Simulation summary

HSE gives Ag3Pd3IrO8 (space group No. 12) a magnitude of the largest Ir magnetic moment within atomic spheres of 0.76 Bohr magnetons and a magnitude of the largest O magnetic moment within atomic spheres of 0.12 Bohr magnetons. GGA-PBEsol predicts that GaAsO4 (space group No. 141) (remark: doubtful: the cell is unstable against strain in DFT) has a single-crystal elastic constant C11 of 167.4 GPa, a single-crystal elastic constant C12 of 198.0 GPa, a single-crystal elastic constant C13 of 143.4 GPa, a single-crystal elastic constant C33 of 347.1 GPa and a single-crystal elastic constant C44 of 7.63 GPa. In experiments on ZrGeO4 (I41/amd), a = 6.694, c = 6.265 Å (powder, X-ray diffraction). r²SCAN gives ZrGeO4 (space group I41/amd) a crystallographic density Dx of 5.339 g/cm3, a mean nearest-neighbour distance of 1.810 Å, a lattice parameter a of 6.716 Å, a lattice constant c of 6.286 Å and an average distance from Ge to its 4 nearest neighbors of 1.747 Å. HSE predicts that Mn4SiO7 (space group P63) has a theoretical electronic band gap of 2.4 eV. r2SCAN+rVV10 shifted to the HSE06 gap predicts that PaP2O6F2 (space group No. 164) has a zero-frequency electronic refractive index of 1.61, an ion-clamped dielectric constant of 2.60, a RI at 589 nm of 1.63, a birefringence in the long-wavelength limit of 0.061, a Δn at 589 nm of 0.063 and a V-number of 66. r2SCAN+rVV10 gives Rb2ErInBr6 (space group No. 14) a V/N of 36 Å³ per atom. r²SCAN gives Zr6ZnIn (space group P4/mmm) a mean Bader basin volume V_Bader of Zr of 19.9 Å^3, a mean Bader basin volume V_Bader of Zn of 23.1 Å^3 and a mean Bader basin volume V_Bader of In of 28.3 Å^3. r2SCAN with HSE06 band edges predicts that C on N's site in Sr2CaBN3 (space group P4/mmm) (site 2h at 0.5 0.5 0.34) has a charge-state transition level (0/1−) referenced to the VBM of 0.00 eV and a charge-state transition level (0/1−) under the CBM of 1.70 eV. r2SCAN+U gives CaV3(P2O7)2 (space group No. 14) a me* (DOS) of 0.55 mₑ, a CB effective density of states at room temperature of 1e+19 cm⁻³, an energy of the next same-spin conduction band above the lowest conduction band of 0.29 eV, an effective hole mass for density of states calculations of 24 mₑ, an effective density of states for holes at room temperature of 2.9e+21 cm⁻³ and an E(VB) − E(VB−1) in the spin channel of the valence-band maximum of 0.00 eV. r²SCAN gives Zr3TiNbBeB9 (space group No. 156) an electrical resistivity at 300 K of 9 μΩ·cm. In experiments on Cu3AsS4 (enargite, Pmn21), the thermal conductivity is 3.02 W/(m K). r²SCAN gives Cu3AsS4 (space group No. 215) (T = 300 K) a κ_lat of 5.0 W/mK, a monoisotopic lattice thermal conductivity of 5.0 W/mK, a phonon thermal conductivity κph in grains of size 100 nm of 3.1 W/mK, a lattice thermal diffusivity of 2.4 mm²/s, a volumetric specific heat at constant volume of 2.09 MJ/(m³ K) and a heat-capacity-weighted anharmonic phonon linewidth as a percentage of frequency of 2.9. r²SCAN predicts that VWN3 (space group No. 70) has a crystallographic density Dx of 8.88 g/cm3, a cohesive energy per atom of 6.02 eV per atom and a density of states at the Fermi level of 0.327 per eV per atom. r²SCAN predicts that zircon-type LuVO4 (space group I41/amd) has a r.m.s. amplitude of thermal vibration of Lu along the c-axis at T = 298 K of 0.066 Å, a square root of the mean-square displacement (MSD) of Lu along an axis normal to c at 298 K of 0.069 Å, a r.m.s. amplitude of thermal vibration of V along the c-axis at T = 298 K of 0.059 Å, a square root of the mean-square displacement (MSD) of V along an axis normal to c at 298 K of 0.068 Å, a r.m.s. amplitude of thermal vibration of O along the c-axis at T = 298 K of 0.087 Å and a square root of the mean-square displacement (MSD) of O along an axis normal to c at 298 K of 0.097 Å. DFT-LDA gives a Pb_Si center in FeSi-type TcSi (sublattice concentration 1/16) a density of states N(E) averaged over approximately EF ± 0.4 eV of 0.706 states/eV per atom. In experiments on Be4B (P4/nmm), the bulk modulus is 123 GPa (298 K, adiabatic). r2SCAN0 gives Be4B (space group No. 129) a K0 of 142 GPa. r²SCAN predicts that Ta6VMo5 (space group No. 71) has an orbital-resolved DOS at EF for Ta 5d (eV⁻¹ per Ta atom) of 0.40, an orbital-resolved DOS at EF for V 3d (eV⁻¹ per V atom) of 0.80 and an orbital-resolved DOS at EF for Mo 4d (eV⁻¹ per Mo atom) of 0.58.